formula & space group & system & theory & remark & result & measured \\
\hline
BaScS₂F & #123 & for T = 300 K & r²SCAN & - & cubic forces at classical thermal displacements percent of harmonic 17; four phonon percent of heat carrying phonons scattering 8; tunnelling percent of conductivity 6 & - \\
Mg₆ZnO₇ & #139 & (110) biaxial strain, ε = +0.8% & HSE06 & - & computed band gap 4.65 eV & - \\
MgAu₅Ga & #123 & - & r²SCAN & - & reflectance (450 nm) 65 %; reflectance (550 nm) 79 %; reflectance (633 nm) 82 %; reflectance (650 nm) 82 % & - \\
Rb₂MnTe₂ & #72 & - & r2SCAN+rVV10 & - & electrons per atom (filled shells, Te 5p) 5.2; band centre from the valence band top (filled shells, Te 5p) -1.33 eV & - \\
zirconium diselenide/platinum diselenide bilayer & - & - & r2SCAN+rVV10 with HSE06 band edges & - & electron barrier from the lower sheet into the upper -0.755 eV & - \\
ordered Ba₀.₅Sr₀.₅Sn₀.₅Ge₀.₅ & #38 & - & r²SCAN & - & field gradient Vzz (Ba) 1.06 ×10²¹ V/m²; field gradient's asymmetry (Ba) 0.72; quadrupole coupling size (Ba) 6.02 MHz; highest NQR line (Ba) 3.26 MHz; field gradient Vzz (Sr) 2.89 ×10²¹ V/m²; field gradient's asymmetry (Sr) 0.98 & - \\
Ac2Zr2O7 & Fd-3m & - & r²SCAN & - & electrons per atom (filled shells, Ac 6d) 1.0; band centre from the valence band top (filled shells, Ac 6d) -2.15 eV; electrons per atom (filled shells, Ac 5f) 0.4; band centre from the valence band top (filled shells, Ac 5f) -1.52 eV; electrons per atom (filled shells, Zr 4d) 1.7; band centre from the valence band top (filled shells, Zr 4d) -2.48 eV & - \\
Ba₄Cu₃ScO₉ & #223 & for T = 300 K & r²SCAN & - & cubic forces at classical thermal displacements percent of harmonic 17; four phonon percent of heat carrying phonons scattering 4; tunnelling percent of conductivity 11 & - \\
LaIrSn₃ & #31 & - & r²SCAN & - & volume 25.7 Å³/atom & - \\
fluorite-type NiSi₂ & - & (111) biaxial strain, ε = +1.2% & r²SCAN & - & phonon-limited resistivity at 300 K 11.3 μΩ cm & unstrained NiSi2 (Fm-3m): resistivity 50 μΩ cm (295 K) \\
ordered NaBa₁.₅Ca₂.₅B₃N₆(011) slab & #2 & - & r²SCAN & may be polar & surface energy 1.19 J/m2 & - \\
Mg₂Zn₃Sn & #194 & - & r²SCAN & - & nearest neighbours (Zn–Zn) 2.48 Å; nearest neighbours (Mg–Zn) 2.96 Å; nearest neighbours (Zn–Sn) 3.04 Å & - \\
Fr₂FeF₆ & #139 & - & HSE06 & - & computed band gap 2.14 eV & - \\
MoSi₂(110)/Si(001) interface with Bi substituted for Si & - & 1.12×10¹⁴/cm² & HSE06 & a nearly equal site gives another shift; the reference site may not be converged; an idealized interface; the same calculation in r2SCAN failed its lab check & segregation energy (from the interior of Si) -1.04 eV; segregation energy (from the interior of MoSi2) -3.26 eV; partition energy (inside MoSi2 less inside Si) 2.22 eV & - \\
SnTaO₃ & #5 & (100) biaxial strain, ε = -0.8% & PBEsol & doubtful: the gap is so narrow that the bands may be crossed or inverted & computed smallest direct gap 0.158 eV & - \\
La₁₈.₁₈Hf₁₈.₁₈O₆₃.₆₄ glass & - & substitutional hydrogen on the oxygen site, mean value for the sites sampled & HSE06 & this method failed its lab check; a learned potential made the glass; only 3 of 6 sites gave a value & effective correlation energy U (charge 0) -0.35 eV & - \\
CsCr(SeO₄)₂ & #147 & - & r²SCAN & - & energy above hull 0.0 meV/atom; cohesive energy 3.98 eV/atom; density 3.99 g/cm³ & - \\
SrVMoO₆ & #1 & for T = 600 K & r2SCAN+U & - & lattice thermal conductivity (a) 2.3 W/(m K); lattice thermal conductivity (b) 2.2 W/(m K); lattice thermal conductivity (c) 1.1 W/(m K) & - \\
alpha-Mn₃O₄ & - & - & r2SCAN+U & - & magnetisation 0.00 T; lead of parallel spins over the best other order -44 meV per magnetic atom & saturation magnetisation 0.274 T (body-centred tetragonal, 0 K) \\
Sr₆GeO₈ & #225 & - & r²SCAN & - & highest phonon frequency 516 cm-1; highest longitudinal phonon frequency at gamma 516 cm-1; mean phonon frequency 258 cm-1; Debye temperature of the mean phonon frequency 495 K; widest phonon gap 0 cm-1; zero point energy 48.0 meV/atom & - \\
Na3CeI6 & C2 & - & r2SCAN+U & - & formation energy -1.58 eV/atom & - \\
GeAt₄O₁₂ & #2 & substitutional chlorine on the oxygen site, 2i site at (0.16, 0.24, 0.88), in equilibrium with the host's decomposition products & r2SCAN with HSE06 band edges & - & formation energy with Fermi level at valence band top (charge +1) -0.02 eV; formation energy with Fermi level at valence band top (charge 0) 2.47 eV; formation energy with Fermi level at valence band top (charge -1) 4.42 eV & - \\
AgCu₂Cl₆ & #2 & - & r2SCAN+U+rVV10 & - & site moments (Ag) 0.38 μB; site moments (Cu) 0.58 μB & - \\
ordered Ti₂Sn₀.₅Ge₀.₅N & #187 & - & r²SCAN & metallic, and in good metals electrons carry most of the heat & bulk over shear modulus 2.02; longitudinal sound speed 6.59 km/s; transverse sound speed 3.60 km/s; mean sound speed 4.01 km/s; Debye temperature 501 K; minimum lattice thermal conductivity 1.4 W/(m K) & - \\
WP2 on ZnO(10-10) & - & - & r2SCAN with HSE06 band edges & this method failed its lab check & electron barrier -0.05 eV; hole barrier 2.55 eV & - \\
Sr₃In₄Sn₂ & #12 & - & r²SCAN & - & formation energy -0.60 eV/atom & - \\
Ca₂Pt₃CuSi₄ & #115 & - & r²SCAN & - & bulk modulus 131 GPa & - \\
ZnInGaSeS₃ & #1 & - & r2SCAN shifted to the HSE06 gap & - & refractive index at 589 nm (at 33° from a) 2.51; refractive index at 589 nm (at 44° from c) 2.51; refractive index at 589 nm (at 37° from b) 2.54 & - \\
orthorhombic strontium carbonate (101) on tetragonal Zr₃GeO₈(001) & - & - & r2SCAN+rVV10 with HSE06 band edges & - & valence offset (film less substrate) 0.46 eV; conduction offset (film less substrate) 1.15 eV & - \\
CsPd₂Hg & #166 & - & r²SCAN & - & electrons per atom (filled shells, Cs 5p) 6.0; band centre from the Fermi level (filled shells, Cs 5p) -9.80 eV; electrons per atom (filled shells, Pd 4d) 9.6; band centre from the Fermi level (filled shells, Pd 4d) -2.16 eV; electrons per atom (filled shells, Hg 5d) 9.9; band centre from the Fermi level (filled shells, Hg 5d) -7.42 eV & - \\
Rb₂AgHgF₆ & #225 & - & r²SCAN & - & plasma frequency 1.40 eV; rms Fermi velocity 2.47 ×10⁵ m/s; resistivity times mean free path 63.7 ×10⁻¹⁶ Ω m² & - \\
C₁₄H₄₂CdN₄O₁₆ & #5 & - & r2SCAN+rVV10 & - & field gradient Vzz (Cd) -7.11 ×10²¹ V/m²; field gradient's asymmetry (Cd) 0.47 & - \\